Within r2SCAN+rVV10, amorphous Zn46Mg28Hf21In5 oxide (remark: a learned potential made the glass; this method failed its lab check; its conductivities tend to be low) is found to have an Allen-Feldman thermal conductivity at 100 K of 0.413 W m⁻¹ K⁻¹, an Allen-Feldman thermal conductivity at 150 K of 0.560 W m⁻¹ K⁻¹, an Allen-Feldman thermal conductivity at 200 K of 0.665 W m⁻¹ K⁻¹, an Allen-Feldman thermal conductivity at 250 K of 0.738 W m⁻¹ K⁻¹, an Allen-Feldman thermal conductivity at 400 K of 0.850 W m⁻¹ K⁻¹ and an Allen-Feldman thermal conductivity at 500 K of 0.883 W m⁻¹ K⁻¹. Ca$_{2}$ZrF$_{8}$ (I$\bar{4}$2m) was studied in r²SCAN, where its volume per atom equals 13.8 A^3/atom. SrLaCoO$_{4}$ (I4mm) was studied in r2SCAN+U, where its ρ$_{calc}$ equals 6.53 g/cm3. Within r²SCAN, YPd$_{2}$ (Cmcm) is found to have a mean Bader effective charge Q$_{B}$ of Y of 1.69 e and a mean Bader effective charge Q$_{B}$ of Pd of -0.85 e. Within r2SCAN+rVV10, C$_{15}$H$_{14}$Br$_{2}$N$_{2}$O$_{3}$ (P$\bar{1}$) is found to have a nearest-neighbour H–O distance of 0.97 angstrom, a nearest-neighbour H–N distance of 1.03 angstrom, a nearest-neighbour C–H distance of 1.08 angstrom, a nearest-neighbour C–O distance of 1.23 angstrom, a nearest-neighbour C–N distance of 1.29 angstrom and a shortest C–C distance of 1.38 angstrom. (NH$_{4}$)$_{2}$PO$_{3}$F (Pna2$_{1}$) was studied in r2SCAN+rVV10 shifted to the HSE06 gap, where its n$_{a}$(589 nm) equals 1.47, its n (E ∥ b, λ = 589 nm) equals 1.50 and its RI at 589 nm (along c) equals 1.49. Within r2SCAN+rVV10, Pd$_{3}$AuBi$_{6}$Sb$_{2}$ (R$\bar{3}$) is found to have a Fermi-level density of states of 0.39 per eV per atom. Within GGA-PBE, SrBi$_{2}$O$_{6}$ (P$\bar{3}$1m) is found to have a volume per atom of 16.7 A^3/atom. Experiment gives it a volume of 15.77 Å³/atom (diffraction). Within DFT-LDA, ordered Sr$_{2.5}$Ca$_{1.5}$RuN$_{4}$ (P1) (remark: doubtful: it includes the strain energy of another functional's geometry) is found to have an E$_{form}$ of -0.81 eV per atom. Within r²SCAN, Ca$_{2}$CoC$_{4}$ (Ibam) is found to have a Co 3d orbital occupancy per atom of 7.8, an occupied Co 3d band center relative to the Fermi level of -1.77 eV, a C 2p orbital occupancy per atom of 3.4 and an occupied C 2p band center relative to the Fermi level of -4.55 eV. rock-salt YN (Fm-3m) was studied in GW (G0W0 from r2SCAN), where its computed bandgap energy equals 1.12 eV. Experimentally, it has a band gap of 1.5 eV. Within r²SCAN, Ca3Pd3Cu (Cmcm) is found to have a modulus of rigidity (G) of 24.6 GPa, a modulus of elasticity of 65.5 GPa, a ν of 0.33, a ρ$_{calc}$ of 5.55 g/cm3, a K of 64.8 GPa and an A^U of 0.14. Mn8Co2C (Pmmm) was studied in r²SCAN, where its volume per atom equals 12.2 A^3/atom. Mg$_{6}$PdSn$_{2}$ (P$\bar{6}$2m) was studied in r²SCAN, where its Pd-4d N(E$_{F}$) per eV per Pd atom equals 0.060, its Sn-5s N(E$_{F}$) per eV per Sn atom equals 0.029 and its Sn-5p N(E$_{F}$) per eV per Sn atom equals 0.62. TiZn$_{2}$ (Fd$\bar{3}$m) was studied in r²SCAN, where its Drude plasma energy ħΩ_p equals 4.11 eV, its root mean square (RMS) electron velocity on the Fermi surface equals 4.77 ×10⁵ m/s, its resistivity–mean free path product (ρλ) equals 14.4 ×10⁻¹⁶ Ω m² and its spin polarization of the current equals 4 %. Within r²SCAN, orthorhombic Y₂ZnB₂ (#65) is found to have a ratio of absorption cross-section to particle volume for a small sphere suspended in water at wavelengths of 400 to 700 nm of 16 μm²/μm³ and a ratio of absorption cross-section to particle volume for a small sphere suspended in water at wavelengths of 700 to 1350 nm of 10 μm²/μm³.